DFT results

compound, symmetry, case, measured, method, remark, result
TlHg2InF8, P-1, -, -, r²SCAN, -, ΔE_f -2.02 eV per atom
SrZnHf2N4, Cmcm, mobile electrons, -, r²SCAN + SOC, "The undoped crystal's own electrons and holes change the coefficient by 10 μV/K or more up to 10¹⁸ per cm³ at 900 K, and the second set's often at heavier doping and lower temperature too. Those values hang on the gap, and on giving electrons and holes the same relaxation time. r2SCAN usually makes a gap too narrow. HSE06 gives these bands a gap of 1.57 eV", (S²σ/τ)_max at T = 300 K 4.4 ×10¹⁰ W/(m K² s); (S²σ/τ)_max at T = 600 K 12 ×10¹⁰ W/(m K² s); (S²σ/τ)_max at T = 900 K 23 ×10¹⁰ W/(m K² s)
IrPd3Al4, P4/mmm, -, -, r²SCAN, -, "hyperbolic window width 0.00 eV; mean ε2 over 800–2500 nm (interband only, no Drude term) 20"
Ti3CoPt, P21/m, -, -, r²SCAN, -, "plasma frequency 1.61 eV; RMS Fermi velocity 1.55 ×10⁵ m/s; bulk resistivity × electron mean free path 32.1 ×10⁻¹⁶ Ω m²; ω_p,min 1.43 eV; plasma frequency along the direction where it is highest 1.76 eV; figure of merit ρλ along the optimal transport axis 27.3 ×10⁻¹⁶ Ω m²"
Sc3AuC, Pm-3m, -, -, r²SCAN, -, DOS at E_F with SOC 0.65 per eV per atom
BaLa2Se4, Pnma, -, -, r²SCAN+rVV10, -, average on-site force constant of Ba 64 N/m; average on-site force constant of La 113 N/m; average on-site force constant of Se 78 N/m
In2HfF6, P-3m1, -, -, r²SCAN, -, ΔE_f -3.07 eV per atom
K2Ag, P6_3/mmc, -, -, r²SCAN+rVV10, -, exfoliation energy (E_exf) 18.6 meV/Å^2; exfoliation energy without dispersion correction 15.4 meV/Å^2
CoHgC4N4Se3S, P1, -, -, GW (G₀W₀@HSE06), -, calculated band gap E_g 4.18 eV
K3F2Br, Immm, +3% uniaxial strain along [100], -, r²SCAN+rVV10, -, strain energy per atom 1.479 meV per atom; uniaxial stress σ (positive in tension) 0.637 GPa
CrSn2 (010) surface, Fddd, "terminated by a half-occupied layer of Cr2Sn2, with Sn, Sn, Cr2Sn2 and Sn beneath", -, r²SCAN, -, site-projected magnetic moment of the outermost Cr atoms 3.49 Bohr magnetons
amorphous Ge21Se47S20Te12, -, -, -, r²SCAN+rVV10, a learned potential made the glass, harmonic lattice specific heat C_V at 100 K 0.219 J/g·K; harmonic lattice specific heat C_V at 150 K 0.265 J/g·K; harmonic lattice specific heat C_V at 200 K 0.290 J/g·K; harmonic lattice specific heat C_V at 250 K 0.305 J/g·K; harmonic lattice specific heat C_V at 300 K 0.314 J/g·K; harmonic lattice specific heat C_V at 400 K 0.323 J/g·K
NbPtGa2, P4/mmm, -, -, r²SCAN, -, DOS at E_F with SOC 0.47 per eV per atom
mullite-type NdMn2O5, -, at 600 K, -, r²SCAN+U, -, lattice contribution to the thermal conductivity 6.2 W/m·K; lattice contribution to thermal conductivity in the isotopically pure limit 6.2 W/m·K; κ_L at 100 nm grain size 4.1 W/m·K; phononic thermal diffusivity 1.9 mm²/s; constant-volume heat capacity 3.28 MJ/(m³ K); specific-heat-weighted anharmonic phonon linewidth in percent of frequency 2.1
Yb4Ru7Sb6, Im-3m, -, -, r²SCAN, -, volume 19.1 Å³ per atom
C6H6Cl2N4O2, P-1, -, -, r²SCAN+rVV10, -, shortest H–N distance 1.02 Å; shortest C–H distance 1.09 Å; shortest C–O distance 1.21 Å; shortest C–N distance 1.31 Å; shortest C–Cl distance 1.72 Å
MgHf3Pt2 (110) surface, Pmc2_1, 7.8 Å film, -, MS1, doubtful: it includes the strain energy of another functional's geometry, surface energy γ 1.92 J/m2
CaInI3, Cmcm, -, -, r²SCAN, -, ΔE_f -1.46 eV per atom
In4BiSb2Se, I-42m, -, -, r²SCAN, -, volume 35.9 Å³ per atom
InCrS3, P2_1/m, -, -, r²SCAN+rVV10, -, average net Bader charge per In atom 1.37 e; average net Bader charge per Cr atom 1.41 e; average net Bader charge per S atom -0.93 e
Ca3ZnO4, Pm, -, -, HSE06, -, calculated band gap E_g 3.44 eV
CaSeO4·2H2O, C2/c, -, -, r²SCAN and r²SCAN+rVV10, -, largest ω_LO among the polar modes 3642 1/cm
La2TeO6, P21/c, -, "La2TeO6 (P212121): optical gap = 4.3 eV (roughly, at an unstated temperature, from a diffuse-reflectance Tauc plot, on a powder)", HSE06, -, calculated smallest direct gap 5.49 eV; calculated band-gap energy (incl. SOC) 5.38 eV; calculated SOC-corrected minimum direct gap 5.49 eV
CaPtP, P2_13, -, -, r²SCAN, -, L* 71; a* coordinate in CIELAB color space 1; b* coordinate in CIELAB colour space -1; C*_ab 1
ScAlSe3, Ama2, holes, -, HSE06 + SOC, -, absolute Seebeck coefficient S(T = 600 K) at doping level N = 1e+18 cm⁻³ 552 uV/K; absolute Seebeck coefficient S(T = 600 K) at doping level N = 1e+19 cm⁻³ 355 uV/K; absolute Seebeck coefficient S(T = 600 K) at doping level N = 1e+20 cm⁻³ 168 uV/K; absolute Seebeck coefficient S(T = 600 K) at doping level N = 1e+21 cm⁻³ 54 uV/K
Mg2Au8Al, Immm, -, -, r²SCAN, -, average net Bader charge per Mg atom 1.65 e; average net Bader charge per Au atom -0.67 e; average net Bader charge per Al atom 2.05 e
CeMgPN, R-3m, -, -, HSE06, -, calculated smallest direct gap 1.75 eV; calculated band-gap energy (incl. SOC) 1.71 eV
TaPd2, Cmcm, -, -, HSE06, doubtful, shear sound speed (polycrystalline) 2.237 km/s; θ_D^el 299.5 K
Sr2SI2, P-3m1, -, -, PET-OMAD-S+D3(BJ) (machine-learned potential), -, lowest zone-centre optic mode frequency (negative when imaginary) 49.35 1/cm
CuAlSeS, I2_12_12_1, self-localized hole, -, r²SCAN, no self-trapped carrier was found, stabilisation energy of the self-trapped state 0.00 eV
rock-salt BaSe, -, -, -, r²SCAN, -, isotropic shear modulus μ (Hill approximation) 22.94 GPa; aggregate Young's modulus Y (VRH) 57.51 GPa; second-order elastic constant C11 88.54 GPa; second-order elastic constant C12 14.09 GPa; second-order elastic constant C44 16.41 GPa; polycrystalline Poisson's ratio ν (Hill average) 0.254
monoclinic WO3, P2_1/c, -, "formation enthalpy = -842.7 kJ/mol (monoclinic, 298 K)", PBE0, -, ΔE_f -2.13 eV per atom